Measured properties

formula	unit cell volume (experimental) [Å³]
Ca3Co2O6 (R-3c, hexagonal axes, Z = 6, powder X-ray diffraction)	739.5